Calculated properties

tetragonal BiIn₂Au₄Sb (space group I4/mmm) / r2SCAN meta-GGA (remark: metallic, and in good metals electrons carry most of the heat) / ratio of bulk modulus to shear modulus 6.66 / longitudinal elastic wave velocity (vl) 2.80 km s⁻¹ / speed of sound (transverse waves) 0.99 km s⁻¹ / Debye-averaged speed of sound 1.12 km s⁻¹ / Debye temperature (ΘD) 116 K / glass limit of κ_lat 0.32 W/(m·K)
triclinic MnCoRbCl₆ (space group P1) / r²SCAN+U+rVV10 / average cobalt spin moment with its induced spin polarisation included 3 μB / average manganese spin moment with its induced spin polarisation included 4 μB
Ga on BP(110) / r²SCAN with HSE06 band edges (remark: this method failed a lab check: a barrier's change between two contacts on one III–V crystal; this method failed a lab check: a barrier's change between two nitrides or other such compounds on Si or Ge) / ΦBn 1.46 eV / ΦBp 0.49 eV
cubic InCuPtHf (space group F4̄3m), (110) face, 4.6 Å thick film / HSEsol+SOC (remark: doubtful: it includes the strain energy of another functional's geometry) / E_surf 1.74 J/m²
InAl2NAs2 (space group Immm) / HSE06 hybrid DFT / atomic volume 15.8 Å³/atom
melt-quenched amorphous tin indium oxide (In/(Sn+In) = 0.4) / r²SCAN+rVV10 (remark: a learned potential made the glass; this method failed its lab check; its conductivities tend to be low) / Allen-Feldman thermal conductivity at 300 K 0.787 W/(m·K) / coefficient of thermal diffusivity at 300 K 0.322 mm²/s
tetragonal Ga₅Ba₄LiSe₁₂ (space group P4̄2₁c) / DFT (PBEsol) / a-axis lattice constant 13.570 Å / cell length c 6.473 Å; vs measured: a = 13.591, c = 6.515 Å (93 K, diffraction)
cubic Y₄C₃ (space group I4̄3d), (100) face, terminated by half a plane of C over 2 Y / r2SCAN meta-GGA / mean in-plane tensile surface stress 1.2 N/m
cubic Si₇C (space group P4̄3m), electrons / HSE06 with spin–orbit coupling / 600 K Seebeck coefficient when doped to 1e+18 carriers per cubic centimeter -43 uV/K / 600 K Seebeck coefficient when doped to 1e+19 carriers per cubic centimeter -173 uV/K / 600 K Seebeck coefficient when doped to 1e+20 carriers per cubic centimeter -80 uV/K
monoclinic PdLaKO₃ (space group C2/m) / r2SCAN meta-GGA / formation energy per atom -2.18 eV atom⁻¹
SrAuAs (space group P63/mmc) / r2SCAN meta-GGA / reflectance at a wavelength of 450 nm 45 % / reflectance at a wavelength of 550 nm 49 % / reflectance at a wavelength of 633 nm 41 % / reflectance at a wavelength of 650 nm 39 %
orthorhombic AlNb₃Ta₂ (space group Cmmm) / r2SCAN meta-GGA / mean atoms-in-molecules (AIM) charge on Ta -0.10 e / mean atoms-in-molecules (AIM) charge on Nb 0.12 e / mean atoms-in-molecules (AIM) charge on Al -0.18 e
K6InTe4Cl (space group P63mc) / r2SCAN meta-GGA (remark: signs depend on the cell's orientation) / d33 (SHG) 13.5 pm/V / d31 (SHG) -1.25 pm/V
CoAl(110)/AgAlTe₂(103) interface, fit 4 / r²SCAN+rVV10 with HSE06 band edges (remark: this method failed a lab check: a barrier's change between two metals on one substrate) / ΦBn 1.19 eV / ΦBp 0.774 eV
Zr3BN (space group R-3) / SevenNet-l3i5 (machine-learned potential) / lowest Γ-point phonon frequency excluding acoustic modes (imaginary reported as negative) 114.7 cm^-1
Ca3AlN3 (space group P21/c), Fe on Al's site / r²SCAN with HSE06 band edges (remark: further charges may be stable) / zero-phonon energy for electron capture at a centre of charge +1 2.22 eV / dFC (electron capture, initial charge state +1) 0.71 eV / ⟨ħω⟩ (e⁻ capture, initial q = +1) 74 meV / lower-bound Huang-Rhys factor for capture of an electron by the defect with charge +1 9.6 / peak photon energy emitted if electron capture by the +1 charge state is radiative 1.52 eV
Hf2TaTe6 (space group C2/m) / r²SCAN+rVV10 / average QTAIM atomic volume of Hf 14.7 Å^3 / average QTAIM atomic volume of Ta 16.1 Å^3 / average QTAIM atomic volume of Te 37.6 Å^3
rhombohedral NiFeB₂O₆ (space group R3̄) / r²SCAN+U / Ni magnetic moment 1.52 μB / Fe magnetic moment 3.93 μB
sulvanite NbCu₃S₄, magnesium incorporated on the copper sublattice / r²SCAN with HSE06 band edges / unpaired-electron count n_unp at a net charge of +1 0.00 / unpaired-electron count n_unp at a net charge of 0 1
cubic SnFe₄Sb₁₂ (space group Im3̄) / r2SCAN meta-GGA / Fe spin moment magnitude (with SOC) 1.74 μB
CsNbF6 (space group R-3) / r2SCAN meta-GGA / stiffness matrix element C15 -0.9 GPa
orthorhombic Ni₂TiScH₆ (space group Amm2) / r2SCAN meta-GGA / per-atom electron population of the occupied H(1s) states 1.2 / hydrogen 1s band centre (filled states only, Fermi level at zero) -6.55 eV
trigonal AlCo₃Fe₂ (space group P3̄m1) / DFT (PBEsol) / shear elastic modulus 109 GPa / Young's modulus (Y) 278 GPa
triclinic TiRhMnTe₄ (space group P1) / r2SCAN meta-GGA / PDOS(EF) of manganese 3d orbitals per eV per atom of Mn 0.22 / PDOS(EF) of rhodium 4d orbitals per eV per atom of Rh 0.77 / PDOS(EF) of titanium 3d orbitals per eV per atom of Ti 0.42 / PDOS(EF) of tellurium 5s orbitals per eV per atom of Te 0.024 / PDOS(EF) of tellurium 5p orbitals per eV per atom of Te 0.20
monoclinic IrRh₂S₆ (space group C2/m) / r2SCAN meta-GGA / plasma frequency ωp 1.75 eV / √⟨v_F²⟩ 2.69 ×10⁵ m/s / product of resistivity and mean free path 45.9 ×10⁻¹⁶ Ω m² / ωp,min 1.33 eV / ħω_p (max) 2.24 eV / electrical resistivity times electron mean free path (ρ·λ) for transport along the best axis 30.1 ×10⁻¹⁶ Ω m²
monoclinic Sn₄Zn₂HgCdSb₈ (space group C2) / r2SCAN meta-GGA / theoretical density 5.887 g/cm³ / average nearest-neighbor distance 2.706 Å / a-axis lattice constant 9.085 Å / length of lattice vector b 12.95 Å / cell length c 9.079 Å / ∠(a, c) of the conventional cell 90.05 degrees
monoclinic Sc₅Cu₉Se₁₂ (space group Cm), temperature: 300, bands: hse06, carriers: electrons, doping: 19 / AMSET without the carriers' screening of phonons (r²SCAN's bands fitted to HSE06's, with spin-orbit coupling) / μe (AMSET, 300 K) 35 cm2/V·s / AMSET electron mobility along the second-best axis at 300 K 42 cm2/V·s / POP share of the total electron scattering rate at 300 K (pure crystal) 94 % / polar optical phonon scattering rate of electrons in the pure crystal at 300 K 59.4 per ps / μe (n = 10¹⁹ cm⁻³, 300 K, AMSET) 26 cm2/V·s / n-type electrical conductivity from AMSET at a carrier density of 10¹⁹ cm⁻³ and T = 300 K 42 S/cm
rhombohedral Sc₃BiO₆ (space group R3̄), lattice parameters set to YSc₃O₆ values / HSE06 hybrid DFT / average nearest-neighbor distance 2.065 Å / mean bond length between the Bi site and its 6 nearest neighbours 2.338 Å
Ca3PbS4 (space group P4/mmm) / DFT-LDA / bulk elastic modulus 66 GPa
orthorhombic TaBa₅N₅ (space group Pbcm) / r²SCAN shifted to the HSE06 gap / index of refraction for a-polarized light (589 nm) 2.72 / refractive index n along [010] at λ = 589 nm 2.74 / RI at 589 nm (along c) 2.71
tetragonal Ir₅W₄Ta (space group P4/mmm), (110) face, 7.8 Å thick film / r2SCAN meta-GGA / average nearest-neighbor distance 2.666 Å / slab thickness between the outermost nuclei 6.245 Å / minimum nearest-neighbour distance 2.628 Å
Zr2PtGa2 (space group P4/mbm) / r2SCAN meta-GGA / ρλ product along the least favorable axis 41.5 ×10⁻¹⁶ Ω m²